First-principles data

Ga4B3N7 (R3) by HSE06 → theoretical band gap Eg 4.7 eV
In₂MgBa₆ (C2/m) by r2SCAN → theoretical band gap Eg 0.0 eV
SnCsAs (C2/m) by r2SCAN+rVV10 → theoretical band gap Eg 0.1 eV
Rb₃KBr₂Cl₂F₄ (Amm2) by HSE06 → theoretical band gap Eg 4.0 eV
KBO₂ (potassium metaborate) (R3̄c) by HSE06 → theoretical band gap Eg 6.0 eV
GaAgSeS (Cc) by HSE06 → theoretical band gap Eg 1.9 eV [observed: GaAgSeS (alloy, I-42d): band gap = 2.33 eV (nanostructure, UV-vis absorption edge extrapolation)]
BaCaTi2O6 (Pmm2), +2.4% biaxial strain in the (100) plane by evGW@r2SCAN → theoretical band gap Eg 5.5 eV
Y2SSe2 (Immm), (010) surface, 5.6 Å film by GLLB-SC → theoretical band gap Eg 3.4 eV
InAc₃Rb₄O₈ (R3̄m) by HSE06 → theoretical band gap Eg 2.9 eV
Co₅MnHf₂B₂ (P4/mbm) by r2SCAN → theoretical band gap Eg 0.0 eV
YRbO₂ (R3̄m) by HSE06 → theoretical band gap Eg 5.2 eV
IrFe₂YB₂ (R3̄m) by r2SCAN → theoretical band gap Eg 0.0 eV
Cu₇La₃Si₄ (C2/m) by HSE06 → theoretical band gap Eg 0.0 eV
SiI3 (R-3) by HSE06 → theoretical band gap Eg 3.7 eV
Ba3NiO4 (R-3c) by HSE06 → theoretical band gap Eg 3.5 eV
MgCdBeZnS4 (I-4) by HSE06 → theoretical band gap Eg 3.6 eV
Ag₂Au₃ (C2/m) by HSE06 → theoretical band gap Eg 0.0 eV
TiOBr (Pmmn) by r2SCAN0 → theoretical band gap Eg 3.4 eV [observed: band gap = 1.65 eV]
AgCu₃ (Pmm2) by HISS → theoretical band gap Eg 0.0 eV
VRb₂IBr₅ (Imm2) by HSE06 → theoretical band gap Eg 1.1 eV
SnPO4 (P21/c) by HSE06 → theoretical band gap Eg 4.8 eV
Zr₂HfSiO₈ (I4̄2m), at a pressure of 15 GPa by HSE06 → theoretical band gap Eg 5.9 eV
Al₃In₂As₄Sb (Imm2), in the unit cell of Ga₂Al₃As₄Sb by PBEsol → theoretical band gap Eg 0.8 eV
LiBaBiI3Cl3 (P1) by r2SCAN → theoretical band gap Eg 3.0 eV